Task: estimate the r2SCAN result for 4H-silicon carbide.
Answer: directionally averaged hole effective mass (harmonic mean) 0.599 m_e
In experiments on it, the hole mass is 1 m_e (4H, density-of-states).

Q: What does WC give for hexagonal La2O3 (space group P-3m1) (-1% biaxial strain in the (0001) plane) (remark: doubtful)?
A: The directionally averaged hole effective mass (harmonic mean) is 1.643 m_e.

Q: What does PBE give for KYBiTaO$_6$ (space group No. 99)?
A: The directionally averaged hole effective mass (harmonic mean) is 1.570 m_e.

Q: What does PBE give for sodium tellurite (space group No. 28) (-0.75% uniaxial strain along [100])?
A: The directionally averaged hole effective mass (harmonic mean) is 1.808 m_e.

Q: What does PBEsol give for cadmium metaarsenate (space group No. 162) (remark: doubtful)?
A: The directionally averaged hole effective mass (harmonic mean) is 1.915 m_e.

Task: estimate the PBEsol result for BeZnS2 (space group P3m1) (-2% uniaxial strain along [0001]).
Answer: directionally averaged hole effective mass (harmonic mean) 0.573 m_e, Voigt–Reuss–Hill shear modulus 43.79 GPa, Hill Young's modulus E$_H$ 113.1 GPa, c$_{11}$ 143.5 GPa and c$_{12}$ 60.75 GPa

Task: estimate the PBEsol result for CaScBiTe2Se2 (space group P2/m) (on the lattice of CaYScTe2Se2).
Answer: directionally averaged hole effective mass (harmonic mean) 0.410 m_e

Q: What does PBE give for TaNbO5 (space group Pmm2) (-2% uniaxial strain along [001])?
A: The directionally averaged hole effective mass (harmonic mean) is 2.013 m_e, the E$_{strain}$ is 5.334 meV atom⁻¹ and the applied uniaxial stress (σ > 0 for tension) is -6.312 GPa.

Q: What does PBEsol give for ScGaAl$_2$N$_4$ (space group No. 160)?
A: The directionally averaged hole effective mass (harmonic mean) is 0.699 m_e.

Task: estimate the MS2 result for tin disulfide (space group No. 122).
Answer: directionally averaged hole effective mass (harmonic mean) 0.752 m_e

Q: What does r2SCAN give for wurtzite boron phosphide (at 8 GPa)?
A: The directionally averaged hole effective mass (harmonic mean) is 0.346 m_e.

Task: estimate the rev-vdW-DF2 result for nickel phosphorus triselenide (space group No. 146) (remark: doubtful: the gap is so narrow that the bands may be inverted).
Answer: directionally averaged hole effective mass (harmonic mean) 0.835 m_e

Q: What does rSCAN give for Sr$_2$GaSbO$_6$ (space group No. 225) (remark: doubtful)?
A: The directionally averaged hole effective mass (harmonic mean) is 0.992 m_e.

Q: What does PBEsol give for Ca$_2$HfZrS$_6$ (space group No. 26)?
A: The directionally averaged hole effective mass (harmonic mean) is 0.643 m_e and the ΔH$_{mix}$ relative to CaZrS$_3$ (Pnma) and CaHfS$_3$ (Pnma) is 0.110 meV atom⁻¹.

Task: estimate the PBE result for ScInAl$_2$N$_4$ (space group No. 99) (on the lattice of ScGaAl2N4).
Answer: directionally averaged hole effective mass (harmonic mean) 0.520 m_e

Task: estimate the PBEsol+D3(BJ) result for Li3Sb (space group Fm-3m) (-0.8% biaxial strain in the (001) plane).
Answer: directionally averaged hole effective mass (harmonic mean) 0.260 m_e, E$_{strain}$ 0.424 meV atom⁻¹ and mean biaxial stress (tension positive) -0.518 GPa

Q: What does PBEsol give for rhombohedral barium titanate (-3% uniaxial strain along [0001])?
A: The directionally averaged hole effective mass (harmonic mean) is 1.151 m_e, the E$_{strain}$ is 10.10 meV atom⁻¹ and the applied uniaxial stress (σ > 0 for tension) is -8.315 GPa.

Task: estimate the PBEsol result for rock-salt zinc oxide (at 12 GPa) (remark: doubtful).
Answer: directionally averaged hole effective mass (harmonic mean) 0.735 m_e
Measurements on ZnO (P63mc) at ambient pressure find a hole mass of 0.59 m_e (overall value).

Q: What does PBEsol give for half-Heusler titanium cobalt antimonide (space group No. 216) (+2.4% biaxial strain in the (001) plane)?
A: The directionally averaged hole effective mass (harmonic mean) is 0.730 m_e, the E$_{strain}$ is 17.30 meV atom⁻¹ and the mean biaxial stress (tension positive) is 6.977 GPa.
Experimentally, unstrained TiCoSb (half-Heusler C1b, F-43m) has a hole mass of 0.59 m_e (single crystal, light holes, ARPES).

Q: What does PBE give for wurtzite AlAs (space group P63mc)?
A: The directionally averaged hole effective mass (harmonic mean) is 0.270 m_e.

Q: What does PBEsol give for a two-dimensional crystal of Sn$_3$ZnO$_4$?
A: The directionally averaged hole effective mass (harmonic mean) is 4.553 m_e.

Q: What does PBEsol give for CsK$_3$Br$_4$ (space group No. 221) (remark: doubtful)?
A: The directionally averaged hole effective mass (harmonic mean) is 1.105 m_e.

Task: estimate the r2SCAN result for GeZr$_2$O$_6$ (space group No. 21) (remark: doubtful).
Answer: directionally averaged hole effective mass (harmonic mean) 3.235 m_e

Q: What does LAK give for NaCaBO$_3$ (space group No. 15) (remark: doubtful)?
A: The directionally averaged hole effective mass (harmonic mean) is 1.916 m_e.